Formula	Space group	System	Theory	Remark	Result	experiment
ScInAl2N4	P-4m2	-	SCAN	-	computed minimum direct energy gap 2.482 eV	-
LaZrNO2	Imma	-	HSE06@PBE	-	computed minimum direct energy gap 3.172 eV	LaZrNO2 (Pnma): band gap = 2.8 eV
yttrium trifluoride (YF3)	Pmmn	-	mTASK	-	computed minimum direct energy gap 9.329 eV	-
GaAl3N2P2	Pm	-	LDA	-	computed minimum direct energy gap 0.725 eV	-
1T-HfSe2	P-3m1	at 1 GPa	r2SCAN+D3(BJ)	-	computed minimum direct energy gap 1.690 eV	HfSe2 (1T, P-3m1) at ambient pressure: smallest direct gap = 2.02 eV (reflectivity)
Pb2Cd2S3Se	R-3m	under +2.4% shear between [1-100] and [0001]	r²SCAN	-	computed minimum direct energy gap 1.247 eV	-
SrNiSO6	P312	+0.5% biaxial strain in the (0001) plane	HSE06	-	computed minimum direct energy gap 3.058 eV; elastic strain energy 0.512 meV/atom; mean in-plane stress (negative in compression) 1.766 GPa	-
Lu2C3N6	R-3c	same cell size and shape as Sc2C3N6	HSE06	-	computed minimum direct energy gap 5.452 eV	-
Ta3NbO10	P1	+1.5% strain applied along the [100] axis	GW (G₀W₀@PBEsol)	-	computed minimum direct energy gap 4.566 eV	-
SrBiPO6	P312	-	DD-RSH-CAM	-	computed minimum direct energy gap 4.529 eV	-
HgZn4Te5	Imm2	-	HISS	-	computed minimum direct energy gap 1.934 eV	-
gallium(II) bromide (GaBr2)	Cm	-	HSE06	-	computed minimum direct energy gap 3.862 eV	-
K4IClBr2	I-4	(001) in-plane biaxial strain of +2.25%, no out-of-plane cell relaxation	GW (G₀W₀@r2SCAN)	-	computed minimum direct energy gap 6.802 eV	-
In7GaTe3Se5	P3m1	-	r2SCAN+rVV10	-	computed minimum direct energy gap 0.408 eV	-
Sr2CP2BrI	Cm	-	HSE06	-	computed minimum direct energy gap 2.274 eV	-
elemental phosphorus (P)	R-3m	-	r2SCAN+D3(BJ)	-	computed minimum direct energy gap 3.020 eV	P (black phosphorus, Cmce): band gap = 0.3 eV (bulk)
Ba2LaSbO6	Fm-3m	-	r²SCAN	-	computed minimum direct energy gap 4.942 eV	-
Ca5P8	C2/m	+2% biaxial strain in the (001) plane, other dimensions held	HSE06	-	computed minimum direct energy gap 2.031 eV; hole eff. mass (directional harmonic avg.) 0.739 m_e; elastic strain energy 7.110 meV/atom; mean in-plane stress (negative in compression) 2.526 GPa	-
AgAlTiSe4	I-4	-	PBEsol	-	computed minimum direct energy gap 1.309 eV	-
rubidium iodide (RbI)	P63/mmc	-	B3PW91	-	computed minimum direct energy gap 5.193 eV	RbI (rocksalt, Fm-3m): band gap = 6.1 eV
Al2ZnGeO6	R3	-	PBEsol	-	computed minimum direct energy gap 3.526 eV	-
MgCdS2	P-4m2	same cell size and shape as MgCdSe2	WC	-	computed minimum direct energy gap 1.524 eV	-
GaAlN2	Pmmn	-	r2SCAN+D3(BJ)	-	computed minimum direct energy gap 3.024 eV	-
PdAl2F8	C2/m	-	vdW-DF3-opt1	doubtful: the gap is so narrow that the bands may be crossed or inverted	computed minimum direct energy gap 0.105 eV	-